## rhombohedral Co8Sc3Ge [R3m, no. 160]
r2SCAN meta-GGA results
ΔE_hull: 94 meV/atom
cohesive energy: 4.70 eV/atom
density of states at the Fermi level: 0.91 per eV per atom
unenhanced Sommerfeld coefficient γ: 25.7 mJ/(mol K²)
density: 7.02 g/cm^3

## cubic PdNiMg2 [Fm-3m, no. 225]
GGA-PBEsol results
lowest optical phonon frequency at Γ (imaginary shown as negative): 130.2 cm⁻¹
mean coefficient of linear thermal expansion at T = 300 K: 15.54 ppm/°C
Grüneisen coefficient at a temperature of 300 K: 1.793
constant-pressure heat capacity (Cp) at 300 K: 95.32 J/(mol K)
298.15 K entropy: 123.80 J/(mol K)

## K2NaGaAs2 [Ibam]
r²SCAN+rVV10 results
S_vib(50 K): 28.8 J/(mol K)
S_vib(100 K): 86.4 J/(mol K)
S_vib(200 K): 173.4 J/(mol K)
S_vib(298 K): 229.8 J/(mol K)
S_vib(600 K): 331.8 J/(mol K)
S_vib(1000 K): 408.0 J/(mol K)

## cristobalite SiO2 [P41212, no. 92]
r²SCAN, harmonic, at constant volume results
constant-volume heat capacity at 298 K (r2SCAN, harmonic approximation): 44.1 J/(mol K)
experiment: heat capacity = 10.56 cal/(mol K) (cristobalite (low-temperature form), 298 K)

## hexagonal Ga3Ho5 [P63/mcm, no. 193]
r2SCAN meta-GGA results
ΔE_hull: 33 meV/atom
density of states at the Fermi level: 0.90 per eV per atom
unenhanced Sommerfeld coefficient γ: 17.04 mJ/(mol K²)
density: 8.38 g/cm^3
net moment of the non-4f electrons: 0.82 μB per formula unit

## L12 AlZr3
r2SCAN meta-GGA results
S_vib(50 K): 10.0 J/(mol K)
S_vib(100 K): 40.4 J/(mol K)
S_vib(200 K): 93.2 J/(mol K)
S_vib(298 K): 129.6 J/(mol K)
S_vib(600 K): 197.2 J/(mol K)
S_vib(1000 K): 247.6 J/(mol K)

## triclinic IrN2Cl4 [P-1, no. 2]
r²SCAN+rVV10 results
ΔE_hull: 26 meV/atom
cohesive energy: 3.66 eV/atom
density of states at the Fermi level: 0.72 per eV per atom
unenhanced Sommerfeld coefficient γ: 11.90 mJ/(mol K²)
density: 3.95 g/cm^3
formation energy E_f calculated with spin–orbit coupling (SOC): -0.473 eV/atom

## orthorhombic Ga3Zn2Ca3 [Cmcm, no. 63]
r2SCAN meta-GGA results
ΔE_hull: 22 meV/atom
cohesive energy: 2.69 eV/atom
density of states at the Fermi level: 0.54 per eV per atom
unenhanced Sommerfeld coefficient γ: 10.16 mJ/(mol K²)
density: 4.33 g/cm^3

## Ti2Si [P63/mmc]
r2SCAN meta-GGA results
ΔE_hull: 57 meV/atom
cohesive energy: 5.34 eV/atom
density of states at the Fermi level: 0.11 per eV per atom
unenhanced Sommerfeld coefficient γ: 0.78 mJ/(mol K²)
density: 4.58 g/cm^3

## cubic perovskite VCaO3
PBEsol+DMFT results
coefficient of the T-linear term in the electronic heat capacity: 7.130 mJ/(mol K²)
experiment: VCaO3 (Pnma): Sommerfeld coefficient = 9.25 mJ/(mol K²) (below 20 K, by heat-pulse calorimetry, on a polycrystal)

## Bi2O2(SO4) [C2/c]
r2SCAN meta-GGA results
Cv(50 K): 46.8 J/(mol K)
Cv(100 K): 89.1 J/(mol K)
Cv(200 K): 137.7 J/(mol K)
Cv(298 K): 164.7 J/(mol K)
Cv(600 K): 201.6 J/(mol K)
Cv(1000 K): 215.1 J/(mol K)

## monoclinic RhLaGe(001) [C2/m, no. 12], slab thickness = 5.2 Å
PBEsol+DMFT results
coefficient of the T-linear term in the electronic heat capacity: 6.240 mJ/(mol K²)

## trigonal Al2SrGe2O8 [P-3, no. 147]
r2SCAN meta-GGA results
S_vib(50 K): 18 J/(mol K)
S_vib(100 K): 65 J/(mol K)
S_vib(200 K): 160 J/(mol K)
S_vib(298 K): 240 J/(mol K)
S_vib(600 K): 424 J/(mol K)
S_vib(1000 K): 577 J/(mol K)

## hexagonal Zr4C3P [P63/mmc, no. 194]
r2SCAN meta-GGA results
ΔE_hull: 6 meV/atom
cohesive energy: 7.26 eV/atom
density of states at the Fermi level: 0.18 per eV per atom
unenhanced Sommerfeld coefficient γ: 3.52 mJ/(mol K²)
density: 6.22 g/cm^3

## cubic Ni3BaAs3 [Pm-3n, no. 223]
r2SCAN meta-GGA results
ΔE_hull: 65 meV/atom
cohesive energy: 4.08 eV/atom
density of states at the Fermi level: 0.71 per eV per atom
unenhanced Sommerfeld coefficient γ: 11.76 mJ/(mol K²)
density: 6.51 g/cm^3

## PdSn with zinc occupying 1 out of 12 tin sites
r2SCAN meta-GGA results
volume change vs. the unreacted elements: -7.71 %
formation enthalpy: -0.5597 eV/atom
signed distance to the convex hull of competing phases (negative if stable): 0.0176 eV/atom